Within DFT-r2SCAN, monoclinic La2Y3Pt2 in C2/m is found to have an elastic constant (C11) of 79.8 GPa, an elastic constant (C12) of 35.5 GPa, an elastic constant (C13) of 32.9 GPa, an elastic constant (C22) of 89.4 GPa, an elastic constant (C23) of 31.9 GPa and an elastic constant (C33) of 74.6 GPa.

Within r2SCAN+rVV10 with HSE06 band edges, I4/mcm Ba3SiO5(112) on F-43m CdSe(110) is found to have a valence offset (film less substrate) of 0.45 eV and a conduction offset (film less substrate) of 3.99 eV.

Br on N's site in amorphous Si3N4 (mean over sites) was studied in DFT-HSE06 (remark: this method missed its lab check in oxides; a learned potential made the glass; only 1 of 6 sites gave a value), where its vertical level above valence band (charge +1 to +2) equals 0.45 eV, its vertical level below conduction band (charge +1 to +2) equals 3.47 eV, its vertical level above valence band (charge +1 to 0) equals 3.00 eV, its vertical level below conduction band (charge +1 to 0) equals 0.92 eV, its vertical level above valence band (charge 0 to +1) equals 1.08 eV and its vertical level below conduction band (charge 0 to +1) equals 3.40 eV.

monoclinic CaSbS2I in C2/m was studied in r2SCAN+rVV10 shifted to the HSE06 gap, where its refractive index at 589 nm (at 37° from c) equals 2.63, its refractive index at 589 nm (at 41° from a) equals 2.90 and its refractive index at 589 nm (along b) equals 3.10.

orthorhombic C15HClF10N2O2 in Cmc21 was studied in r2SCAN+rVV10, where its energy above hull equals 300 meV/atom, its cohesive energy equals 5.33 eV/atom and its density equals 2.06 g/cm³.

Within r2SCAN+rVV10, triclinic C28H24N2S2 in P-1 is found to have an elastic constant (C45) of 0.3 GPa, an elastic constant (C46) of -0.9 GPa and an elastic constant (C56) of 0.1 GPa.

SmYNCl3 in C2/m was studied in DFT-r2SCAN, where its volume equals 23.8 Å³ per atom.

Within r2SCAN+rVV10, tetragonal europium oxyiodide in P4/nmm is found to have an interband ε2 (3 eV) of 0.44 and an interband ε2 (5 eV) of 2.0.

Within r2SCAN+rVV10, paraelectric BaAl2O4(10-10) covered by tetragonal Ba2TiSi2O8(100) is found to have a work of separation of 1.42 J/m², a shortest distance across of 1.74 Å and an interface dipole of -0.58 eV.

Within DFT-r2SCAN, CoPTe in Pmn21 is found to have a permittivity at 633 nm (ε1) of 22 and a permittivity at 633 nm (ε2) of 22.

Within r2SCAN shifted to the HSE06 gap, rhombohedral LiTbSe2 in R-3m (remark: 4f levels left out) is found to have a theoretical onset above band gap of 1.22 eV, an onset of direct absorption at 10 per μm of 3.55 eV, a direct absorption at 589 nm of 0.00 per μm and an efficiency of an ideal solar cell 0.5 μm thick by direct absorption of 0.7 %.

Within DFT-r2SCAN, hexagonal YCuSn in P63/mmc is found to have a resistivity times mean free path along worst axis of 50.6 ×10⁻¹⁶ Ω m².

Within MACE-MPA-0 (machine-learned potential), NaLi3S2 in P-4m2 is found to have a volume of 17.9 Å³ per atom.

orthorhombic MgCoO3 in Pnma was studied in r2SCAN+U, where its electron density of states mass equals 1.4 m_e, its effective density of conduction states at 300 K equals 4.2e+19 per cm³, its distance to the next conduction band of its spin equals 0.00 eV, its distance to the conduction bottom of the other spin equals 0.50 eV, its hole mass equals 2.6 m_e and its hole density of states mass equals 3.1 m_e.

Within DFT-r2SCAN, tetragonal GaSn2Ge in I-42d is found to have an electrons per atom (filled shells, Sn 5p) of 2.4, a band centre from the Fermi level (filled shells, Sn 5p) of -2.56 eV, an electrons per atom (filled shells, Ge 4s) of 1.4, a band centre from the Fermi level (filled shells, Ge 4s) of -8.39 eV, an electrons per atom (filled shells, Ge 4p) of 2.8 and a band centre from the Fermi level (filled shells, Ge 4p) of -2.60 eV.

As measured, TaNO (P21/c) has a smallest direct gap of 2.67 eV (powder, optical). Within DFT-HSE06, baddeleyite-type TaNO is found to have a theoretical smallest direct gap of 3.350 eV.

Within r2SCAN+rVV10 with HSE06 band edges, Pnma PtGe(101) on Pnma Sn2S3(101) (remark: this method failed a lab check: a barrier's change between two metals on one substrate) is found to have an electron barrier of 0.445 eV and a hole barrier of 0.779 eV.

Within DFT-r2SCAN, Ca2(O2)F2 in C2/m is found to have a static dielectric constant of 7.7.

Within r2SCAN+rVV10, trigonal KSrTbBr6 in P-31c is found to have a volume of 37.0 Å³ per atom.

Within r2SCAN+rVV10, tetragonal SnO2(110) covered by antifluorite Ir2P(110) is found to have a shortest distance across of 1.74 Å and an interface dipole of -1.10 eV.

tetragonal La3BiThO4Te in P4mm (temperature: 300) was studied in Boltzmann equation in r2SCAN, where its mean lattice thermal conductivity at 300 K by the Boltzmann equation in r2SCAN equals 5.80 W/(m K), its lattice thermal conductivity in r2SCAN at 300 K in the worst direction equals 2.43 W/(m K), its ratio of the lattice thermal conductivity in r2SCAN at 300 K in the best direction to that in the worst equals 3.1, its mean width of the phonons, as a share of their frequency, in r2SCAN at 300 K equals 1.6 % and its share of the lattice thermal conductivity that is tunnelling between modes at 300 K by the Boltzmann equation in r2SCAN equals 3.00 %.

the Mg(0001)/Mo2C(111) (ζ-Fe2N type) interface was studied in r2SCAN+rVV10, where its work of separation equals 2.71 J/m², its work of adhesion (at most twice the metal's surface energy) equals 1.33 J/m², its contact angle equals 0 degrees and its spacing equals 1.32 Å.

monoclinic Y2Mo2Ge2C in C2/m was studied in DFT-r2SCAN, where its states at the Fermi level equals 0.25 per eV per atom.

Within DFT-r2SCAN, tetragonal ordered AgHg0.5Zn0.5F2 (103) in I-42m (remark: perhaps lowered by a distortion) is found to have a surface energy of 0.08 J/m².

K2Sc2SnS6 in C2/m (at 300 K) was studied in r2SCAN+rVV10, where its lattice thermal conductivity (a) equals 3.3 W/(m K), its lattice thermal conductivity (b) equals 3.0 W/(m K) and its lattice thermal conductivity (c) equals 1.7 W/(m K).

YIn3N4 in Cm was studied in DFT-r2SCAN, where its bulk modulus equals 131 GPa.

Pm-3m LaSn3(110) on I4mm Pb2ZrTiO6(100) [perovskite (110)] was studied in r2SCAN+rVV10, where its shortest distance across equals 2.21 Å.

tetragonal ordered In0.5Al0.5Se in I4/mcm was studied in DFT-HSE06, where its theoretical least direct gap equals 0.43 eV, its density equals 4.76 g/cm³ and its energy above competing phases equals 37 meV/atom.

Within DFT-r2SCAN, orthorhombic BaZn2AlSi in Imm2 is found to have a quadrupole coupling size (Al) of 7.67 MHz, a highest NQR line (Al) of 2.30 MHz, a field gradient Vzz (Si) of -0.44 ×10²¹ V/m² and a field gradient's asymmetry (Si) of 0.82.

Within DFT-r2SCAN, Sc2Cu3Al5 in Cmc21 is found to have a formation energy of -0.43 eV per atom.

orthorhombic SrAgAl in Pmma was studied in PET-MAD, harmonic, on a structure that the potential relaxed and DFT didn't, where its lowest optical phonon at Γ (negative if imaginary) by a learned potential equals 61 cm⁻¹, its highest phonon at Γ without the LO shift by a learned potential equals 233 cm⁻¹, its lowest phonon among the waves that double the cell (negative if imaginary) by a learned potential equals 39 cm⁻¹, its most imaginary phonon (negative, or 0 if there is none) by a learned potential equals 0 cm⁻¹, its top of the phonon spectrum by a learned potential equals 234 cm⁻¹ and its mean phonon frequency by a learned potential equals 126 cm⁻¹.

tetragonal LaPdAuGa2 in P4/nmm was studied in DFT-r2SCAN, where its electrons per atom (filled shells, Au 5d) equals 9.5, its band centre from the Fermi level (filled shells, Au 5d) equals -5.35 eV, its electrons per atom (filled shells, Ga 4s) equals 1.2, its band centre from the Fermi level (filled shells, Ga 4s) equals -6.55 eV, its electrons per atom (filled shells, Ga 4p) equals 2.2 and its band centre from the Fermi level (filled shells, Ga 4p) equals -2.90 eV.